Simulation summary

| Compound | Space group | Case | observed | Method | Remark | Result |
|---|---|---|---|---|---|---|
| InGaZnO4 | P2/m | Sn on In's site next to a vacancy of In, an ordered alloy | - | hybrid DFT (HSE06) | Sn_In–v_In(+2) can rearrange into a lower defect; the host may rearrange around Sn_In–v_In(+2); a lower state of Sn_In–v_In(+2) may be missing; shallow levels aren't counted | highest thermodynamically stable charge state 2 e |
| Ba₂CuPd₃Sn₄ | #115 | - | - | DFT (r2SCAN) | - | ρλ figure of merit along the worst transport axis 36.5 ×10⁻¹⁶ Ω m² |
| As₄ScY₃ | #65 | - | - | DFT (r2SCAN) | - | imaginary part of the dielectric constant due to interband transitions at 3 eV 10; imaginary part of the dielectric constant due to interband transitions at 5 eV 8.5 |
| ZrTa2Ir9 | P4/mmm | - | - | DFT (r2SCAN) | - | reflectance at a wavelength of 450 nm 58 %; reflectance at a wavelength of 550 nm 54 %; reflectance at a wavelength of 633 nm 50 %; reflectance at a wavelength of 650 nm 49 % |
| antiperovskite BPbSc₃ | - | electrons | - | r2SCAN with spin–orbit coupling | The undoped crystal's own electrons and holes change the coefficient by 10 μV/K or more up to 10²¹ per cm³ at 300 K, up to 10²¹ at 600 K and up to 10²¹ at 900 K, and the second set's often at heavier doping and lower temperature too. Those values, of which some even have their sign reversed, hang on the overlap, and on giving electrons and holes the same relaxation time. r2SCAN can close a real gap. HSE06 gives these bands no gap | S at carrier concentration 1e+18 cm⁻³ and T = 300 K 40 μV K⁻¹; S at carrier concentration 1e+19 cm⁻³ and T = 300 K 40 μV K⁻¹; S at carrier concentration 1e+20 cm⁻³ and T = 300 K 36 μV K⁻¹; S at carrier concentration 1e+21 cm⁻³ and T = 300 K -30 μV K⁻¹ |
| SeSi₂ | #63 | holes | - | HSE06 with spin–orbit coupling | - | S at carrier concentration 1e+18 cm⁻³ and T = 900 K 36 μV K⁻¹; S at carrier concentration 1e+19 cm⁻³ and T = 900 K 289 μV K⁻¹; S at carrier concentration 1e+20 cm⁻³ and T = 900 K 170 μV K⁻¹ |
| amorphous Nb₂O₅–TiO₂ (52.7 mol% Nb₂O₅, 47.3 mol% TiO₂) | - | - | - | r2SCAN+rVV10 | a learned potential made the glass | volumetric mass density 4.190 g/cc; modulus of elasticity 78.804 GPa; average cation CN 5.529; mean bond length 1.953 angstrom; ΔE_f -2.967 eV/atom |
| BBO | #161 | - | - | G₀W₀@r2SCAN, before the exciton | - | calculated G₀W₀ quasiparticle gap (excitonic effects neglected) 7.88 eV |
| Ba₂F₂Se₃V | #62 | - | - | DFT (r2SCAN) | - | volume magnetization μ_0M 0.059 T |
| fcc scandium | - | - | - | DFT (r2SCAN) | - | imaginary part of the dielectric constant due to interband transitions at 3 eV 8.9; imaginary part of the dielectric constant due to interband transitions at 5 eV 2.2 |
| Ca₁₀O₂₅V₆ | #174 | - | - | DFT (r2SCAN) | - | V–O nearest-neighbor distance 1.69 angstrom; Ca–O nearest-neighbor distance 2.20 angstrom |
| K₂O₄TaTl | #42 | - | - | DFT (r2SCAN) | - | effective electron mass in the c direction 1.6 mₑ; electron effective mass m_e* along the b direction 2.4 mₑ; electron effective mass along the a axis 3.9 mₑ |
| amorphous Si75Al16B9 oxynitride with 55% N | - | - | - | r2SCAN+rVV10 | a learned potential made the glass | volumetric mass density 2.732 g/cc; modulus of elasticity 162.211 GPa; average cation CN 3.947; mean bond length 1.707 angstrom; ΔE_f -1.827 eV/atom |
| NiWO4 | P2/c | - | ordered moment = 2.25 μB (single crystal, for Ni, single-crystal neutron diffraction) | hybrid DFT (HSE06) | - | maximum absolute site-projected moment within Ni spheres 1.72 μ_B |
| Sr3Sc4O9 | R3 | - | - | DFT (r2SCAN) | - | enthalpy of formation -3.5 eV/atom |
| B₄Co₆YZr | #47 | - | - | DFT (r2SCAN) | - | EFG V_zz (Y) 15.5 ×10²¹ V/m²; η of the EFG at Y 0.04; EFG V_zz (Zr) 4.46 ×10²¹ V/m²; η of the EFG at Zr 0.21; magnitude of the Zr quadrupole coupling constant 19.0 MHz; Zr NQR frequency ν_NQR (highest line) 5.65 MHz |
| MgZn3Sb3 | R-3 | - | - | r2SCAN+rVV10 | - | elongation of the equilibrium crystal shape 1; degree of flatness of the equilibrium particle shape 1.19; largest {hkl} Wulff area fraction 36 %; Wulff-averaged surface energy 0.574 J m⁻²; 5 nm particle formation energy 0.000 eV/atom; sphericity (Wulff construction) 0.94 |
| cadmium sulfide | #59 | - | - | r2SCAN+rVV10 | - | Bader volume averaged over Cd sites 21.1 Å³; Bader volume averaged over S sites 31.4 Å³ |
| CuAlTe2 | I-42d | on the r2SCAN+rVV10 structure | band gap = 2.06 eV | LC-ωPBE | - | calculated E_g^dir 6.50 eV |
| IrNb₆Ni | #200 | - | - | DFT (r2SCAN) | - | unscreened free-carrier plasma energy ħω_p 2.90 eV; lowest volume plasmon energy E_p 15.98 eV; quasi-static Q_LSPR (−ε_1/ε_2) at 633 nm 0.17; total solar absorptance of an opaque surface 32 %; visible light transmission (VLT) through a 10 nm film 11 %; ⟨ε_2^inter⟩ (800–2500 nm) 72 |
| F₂O₂Sr₂ | #12 | - | - | DFT (r2SCAN) | - | shear elastic modulus 34.1 GPa; modulus of elasticity 89.1 GPa; Poisson's coefficient ν 0.31; ρ_calc 4.38 g/cc; bulk modulus B 76.0 GPa; elastic anisotropy (universal index) 0.30 |
| In₂P₆Sr₅ | #55 | - | - | r2SCAN and r2SCAN+rVV10 | - | static k value 16 |
| Sc2CuIn | P4/mmm | - | - | DFT (r2SCAN) | - | cell volume per atom 20 Å³ per atom |
| InAlP2 | I-42d | - | - | DFT (r2SCAN) | - | cell volume per atom 23 Å³ per atom |